1. orthorhombic calcium chloride (Pnnm): HSE06@PBE calculated bandgap 7.2 eV; vs experiment: band gap 10.5 eV (single crystal, XPS and quantum yield)
2. Au₄Hg₂SeS₃ (P2₁): HSE06 hybrid DFT calculated bandgap 1.9 eV
3. NbFeF₆ (P1̄): r2SCAN+U calculated bandgap 0.7 eV
4. Ba5LaBi3 (Fmmm): DFT (PBE) calculated bandgap 0.0 eV
5. zincblende magnesium sulphide: HSE06 hybrid DFT calculated bandgap 4.6 eV
6. HfAgCsF₆ (P4/nmm): r2SCAN meta-GGA calculated bandgap 4.1 eV
7. rocksalt scandium arsenide, +2.4% biaxial strain in the (001) plane, other dimensions held: DFT (PBEsol) calculated bandgap 0.0 eV; vs experiment: unstrained ScAs (Fm-3m): band gap 0 eV (metallic, no gap)
8. GaIn₃P₄ (I4̄2m): HSE06 with spin-orbit coupling calculated bandgap 1.6 eV; vs experiment: In0.75Ga0.25P (P63mc): band gap 1.6 eV (nanostructure, 10 K, photoluminescence assigned to band-to-band emission)
9. Si₆IBr (P2/m): G0W0 with spin-orbit coupling calculated bandgap 1.6 eV
10. HfNiGe (F-43m): HSE06 hybrid DFT calculated bandgap 0.8 eV
11. SnSiO4 (I41md): HSE06@PBE calculated bandgap 4.3 eV
12. PtHgF₆ (R3̄m): HSE06 hybrid DFT calculated bandgap 3.9 eV
13. NaPbO(BO3) (Pnma): r2SCAN meta-GGA calculated bandgap 1.6 eV
14. wurtzite GaN (P63mc), -2.25% biaxial strain in the (0001) plane: HSE06@PBE calculated bandgap 3.3 eV; vs experiment: unstrained GaN (P63mc): band gap 3.5 eV (bulk)
15. MoWGe₂Si₂ (P4/mmm): DFT (PBE) calculated bandgap 0.0 eV
16. tetragonal SiS2 (I-42d): DD-r2SCANH calculated bandgap 4.8 eV
17. SrI2 (P42/m): r2SCAN+rVV10 calculated bandgap 4.5 eV
18. AuLa₄SbO₄ (P4/mmm): r2SCAN meta-GGA calculated bandgap 0.0 eV
19. Ti₂MgO₄ (Fd3̄m): r2SCAN meta-GGA calculated bandgap 0.0 eV
20. La3CeO4Cl4 (P4mm): r2SCAN+D3 calculated bandgap 0.9 eV
21. LiClO4 (Pnma): r2SCAN0 calculated bandgap 9.9 eV
22. Au₂RbAs (I4₁/amd): HSEsol calculated bandgap 1.3 eV
23. BST50 (Fm3̄m): HSE06 hybrid DFT calculated bandgap 3.3 eV; vs experiment: Ba0.5Sr0.5TiO3 (alloy, Pm-3m): optical gap 3.2 eV (film, spin-coated at 8000 rpm on Si(100), annealed 850 C, reflectance Tauc plot)
24. Be₂Li₃I₇ (C2): HSE06 hybrid DFT calculated bandgap 4.8 eV